DFT results

VPO5 (Pmmn), no spin by r2SCAN -> atomic volume 13.6 Å3/atom; vs measured: VPO5 (Pnma): volume 11.87 Å³/atom (diffraction)
Lu2GeO5 (C2/c, No. 15) by r2SCAN -> elastic shear modulus 55 GPa, Young's modulus 136 GPa
Fm-3m NaCl(100) on Fm-3m Xe(100) by r2SCAN+rVV10 with HSE06 band edges -> valence band step from Xe to NaCl 0.512 eV, conduction band step from Xe to NaCl 0.228 eV
4H-SiC/Zr0.7Sc0.3O1.85 interface by r2SCAN with hybrid band edges (remark: a learned potential made the glass) -> hole tunneling barrier 2.212 eV
Tl2HfW3O12 (R-3m, No. 166) by r2SCAN -> Bader volume averaged over Tl sites 33.8 Å3, Bader volume averaged over Hf sites 9.9 Å3, Bader volume averaged over W sites 8.5 Å3, Bader volume averaged over O sites 14.6 Å3
I4/m Hf5Te4(110)/Cmcm Sr2Ta2O7(010) interface by r2SCAN+rVV10 (remark: this method failed a lab check: work of separation) -> separation work 0.75 J/m²
Im-3m Ta(110) on P63/mmc Mg3BN3(10-10) by r2SCAN+rVV10 -> shortest distance across the interface 1.94 Å, interfacial dipole 2.25 eV
Cu(PF6)F (Imma) by r2SCAN -> electron effective mass mn* (density of states) 12 m₀, electron effective density of states (Nc) at 300 K 1.1e+21 cm^-3, CB1–CB2 separation within the CBM spin channel 4.38 eV, mdh* 33 m₀, VB effective density of states at 300 K 4.7e+21 cm^-3, separation of the two highest valence bands in the VBM spin channel 0.58 eV
orthorhombic perovskite-structured LaInO3(100)–Rh(111) interface by r2SCAN+rVV10 (remark: this method failed a lab check: a work of adhesion's change between two substrates) -> ideal work of separation (W_sep) 1.85 J/m², work of adhesion (lesser of the work of separation and twice the metal surface energy) 1.85 J/m², contact angle θ 108 °
crystalline W3HfN4/ZrO2 gate stack, with 4.5 interfacial O atoms per nm² by r2SCAN (remark: a learned potential made the glass; this method failed its lab check) -> effective work function of the metal on the dielectric 4.382 eV
B0.933In0.067P (P6_3mc, No. 186), configurationally random alloy by HSE06 -> theoretical energy band gap 1.72 eV
CrGeSbO6 (P4_2nm, No. 102) by r2SCAN+U -> ab-plane hole mass 11 m₀, mh* (∥ c) 26 m₀
Hf6RuSb2 (P-62m), (10-10) surface by r2SCAN -> E_vac − EF 3.93 eV
SrCa3GeSi3 (Pmm2) by r2SCAN -> number of electrons in occupied 4s states per Ge atom 1.5, centre of gravity of the occupied Ge 4s states with respect to the Fermi energy -8.74 eV, number of electrons in occupied 4p states per Ge atom 3.6, centre of gravity of the occupied Ge 4p states with respect to the Fermi energy -2.67 eV, number of electrons in occupied 3p states per Si atom 3.6, centre of gravity of the occupied Si 3p states with respect to the Fermi energy -2.74 eV
NaHgPS4 (I-4, No. 82) by r2SCAN+rVV10 shifted to the HSE06 gap -> direct-transition absorption onset at α = 1 × 10⁴ cm⁻¹ 3.73 eV, theoretical absorption onset relative to the band gap 0.40 eV, direct-transition absorption onset at α = 10 × 10⁴ cm⁻¹ 3.84 eV, direct absorption coefficient at 589 nm 0.00 per μm, limiting efficiency of a 0.5-micrometre-thick solar cell based on the direct absorption spectrum 0.4 %
La2Be2O5 (C2/c), at 300 K by r2SCAN -> phononic part of the thermal conductivity 2.7 W/m-K, lattice thermal conductivity without isotope scattering 2.7 W/m-K, lattice thermal conductivity κL for 100 nm grains 2.5 W/m-K, phonon thermal diffusivity Dph 1.1 mm²/s, CV per unit volume 2.59 MJ/(m³ K), heat-capacity-weighted mean anharmonic linewidth relative to frequency (%) 3.5; vs measured: thermal conductivity 5 W/(m K) (laser rod material)
CaCu5-type LaCu5 by r2SCAN -> small-sphere absorption in water over the 400–700 nm range 24 μm²/μm³, small-sphere absorption in water over the 700–1350 nm range 4.0 μm²/μm³
FePtSbO6 (P-31c, No. 163), 300 K by r2SCAN+U -> phononic part of the thermal conductivity 14 W/m-K, lattice thermal conductivity without isotope scattering 14 W/m-K, lattice thermal conductivity κL for 100 nm grains 8.3 W/m-K, phonon thermal diffusivity Dph 5.0 mm²/s, CV per unit volume 2.75 MJ/(m³ K), heat-capacity-weighted mean anharmonic linewidth relative to frequency (%) 0.80
Cu5GeP (P4/mmm) by r2SCAN -> ρλ product along the least favorable axis 13.1 ×10⁻¹⁶ Ω m²
HfTiV2N4 (R3m, No. 160) by HSE06 -> theoretical energy band gap 0.00 eV
Ag3In2 (C2/m, No. 12) by HSE06 -> ΔEf 0.01 eV per atom
Ba2SF2 (P-3m1, No. 164) by DD-r2SCANH -> theoretical energy band gap 5.62 eV
MnGeO (P1, No. 1) by r2SCAN -> net magnetization 0.00 μB per atom
CoNiCuAl2 (P3m1, No. 156) by WC -> electronic density of states near the Fermi level (within about 0.2 eV) 0.566 states/eV per atom
PdNiGe (P4/nmm) by r2SCAN -> phonon-induced electrical resistivity parallel to the basal plane at 300 K 11.46 μΩ cm, c-axis resistivity due to electron-phonon scattering at 300 K 12.29 μΩ cm, electron-phonon coupling parameter 0.122, conduction-electron mean free path at 300 K 25.21 nm
α-ditantalum carbide by r2SCAN with the coupling to phonons -> γ (r2SCAN) 1.76 mJ/(mol K²)
yttrium molybdate (P-42_1m, No. 113), interstitial O by HSE06 (remark: further charges may be stable) -> ε(+2/0) − Ev 1.14 eV, Ec − ε(+2/0) 3.89 eV, ε(0/−2) − Ev 3.27 eV, Ec − ε(0/−2) 1.76 eV
orthorhombic GeS2 (Fdd2) by r2SCAN and r2SCAN+rVV10 -> refractive index na (E ∥ a) 2.235, refractive index nb (E ∥ b) 2.278, index of refraction for c-polarized light 2.081; vs measured: refractive index 2.3 (orthorhombic, single crystal, greatest principal value, yellow light), refractive index 2.25 (orthorhombic, single crystal, least principal value, yellow light)
geikielite (MgTiO3) (R-3), (10-11) surface, 16.7 Å film by PBEsol -> specific surface energy 1.42 J/m²
Y5ZrSb6 (C2/m, No. 12) by r2SCAN+rVV10 -> small-sphere absorption in water over the 400–700 nm range 13 μm²/μm³, small-sphere absorption in water over the 700–1350 nm range 5.3 μm²/μm³
Ba2Si5N8 (Pmn2_1, No. 31) by HSE06 -> electronic contribution to the dielectric constant 4.44, refractive index 2.11, refractive index anisotropy (Δn) 0.017, sub-bandgap reflectance 0.127, high-frequency polarizability α∞ 24.1 Å³ per formula unit
Ag2SnTe3 (Imm2, No. 44) by r2SCAN+rVV10 -> reflectivity (450 nm) 33 %, reflectivity (550 nm) 27 %, reflectivity (633 nm) 26 %, reflectivity (650 nm) 27 %